First-principles data

PBE gives GdMg₄ (space group R-3m) a shear modulus of 19 GPa and a Young's modulus (Y) of 48 GPa.

HSE06 gives BaAg₂SnTe₄ (space group I222) a calculated smallest direct band-gap energy E_g,dir of 0.30 eV.

r2SCAN+U fit to orders predicts that lithium iron dioxide (space group Pna2₁) (transition: Néel) has a T_N^MF (total-energy mapping) of 1031 K, a Weiss temperature θ from a fit to spin-configuration energies of -1052 K, a spin-wave bandwidth from exchange constants fitted to magnetic orderings of 108 meV and a magnon speed from a fit to the energies of magnetic configurations of 32.9 km s⁻¹.

r²SCAN predicts that SrPtSb (space group P-6m2) has a lowest principal plasma energy of 2.85 eV, a flat-surface solar absorptance of 51 %, a localised surface plasmon Q factor (−ε_1/ε_2) for 633 nm light of 0.42, an optical reflectivity at a wavelength of 633 nm of 50 %, a visible light transmittance of a film 10 nm thick of 59 % and a reflectance difference between polarizations at 633 nm of 41 points.

PBE gives fcc Ir (space group Fm-3m) a DOS near E_F (about ±0.2 eV) of 0.960 states/eV per atom, a ⟨v_F⟩ of 7.581 10⁵ m/s, a Drude ħω_p (rms average over x, y and z) of 10.39 eV and an orientationally averaged ρλ figure of merit of 3.737 10⁻¹⁶ Ω m². When Ir (Fm-3m) is measured, the product of resistivity and mean free path is 3.8 10⁻¹⁶ Ω m² (film, 295 K, by Fuchs' model, Fuchs-Sondheimer fit of resistivity against thickness).

r²SCAN predicts that Na₃Lu₅Au₂O₁₀ (space group R-3m) (gap: HSE06, wavelength: 589, thickness: 500) has a calculated Kane energy parameter of the lowest vertical band-to-band transition of 5.10 eV.

r²SCAN predicts that AuCl (space group Cmme) has a calculated smallest direct band-gap energy E_g,dir of 2.15 eV.

HSE06 predicts that LiAl(CO₃)₂ (space group P-31c) has an E_form of -2.00 eV atom⁻¹.

PBE gives rhombohedral YOF (space group R-3m) a calculated minimum direct energy gap of 5.052 eV. In experiments on it, the band gap is 7.2 eV (powder).

r²SCAN gives Li₃CdZn₂Sb₃ (space group Imm2) an electron DOS mass of 0.09 m_0, a minimum directional electron effective mass of 0.09 m_0, a heaviest principal electron mass of 0.10 m_0, an energy of the next band above the CBM at the same k-point, relative to the CBM of 0.52 eV, a DOS effective mass m_d* for holes of 0.92 m_0 and a minimum eigenvalue of the hole effective-mass tensor of 0.26 m_0.

r2SCAN+D4 gives Ga₄P₃SCl (space group Pca2₁) a minimum splitting between the top two valence bands near the VBM of 0.08 eV, a minimum eigenvalue of the hole effective-mass tensor of 0.31 m_0, a separation ΔE between the top valence band and the next lower band at the hole band edge of 0.13 eV, an avg. intralayer hole eff. mass of 0.46 m_0, an energy separation between the CBM and the opposite-spin conduction band edge of 0.00 eV and a magnitude of the exchange splitting of the valence band edge of 0.00 eV.

r²SCAN gives CsAgCl₂ (space group R-3m) a static k value of 8.5.

PBEsol+D3 predicts that Ca₂AsBr (space group R-3m) has a Debye characteristic temperature from elastic data of 288.3 K.

PBE+D3(BJ) predicts that a sheet of TaRhTe4 (space group Pmn21) (1 layer) has a cleavage energy of 0.61 J/m².

r2SCAN+U predicts that Li₃Ni₃TiO₈ (space group C2/m) has an E_form of -1.85 eV atom⁻¹.

LDA gives a free-standing 2D crystal of titanium disulphide (space group P-3m1) (layer count 2) a cleavage energy of 0.41 J/m².